B2 PdCu | r²SCAN | E_form -0.12 eV per atom; vs measured: formation enthalpy = -25.3 kJ/mol, or -0.131 eV/atom
WMo5 in Cmmm | r²SCAN | E_form 0.00 eV per atom
KTlSnTe2 in C2/m | r²SCAN+rVV10 | E_form -0.53 eV per atom
Cu2MnO5 in P-1 | r²SCAN+U | E_form -0.96 eV per atom
SrPd5 in F-43m | PET-OMat-S (machine-learned potential) | E_form -0.28 eV per atom
CaC2-type cerium dicarbide | optB86b-vdW | E_form -0.22 eV per atom; vs measured: formation enthalpy = -97.1 kJ/mol (tetragonal, 298 K)
ScHfPSe in R3m | r²SCAN | E_form -1.56 eV per atom
ScZr2Ga6 in P6/mmm | optB88-vdW (remark: doubtful: it includes the strain energy of another functional's geometry) | E_form -0.44 eV per atom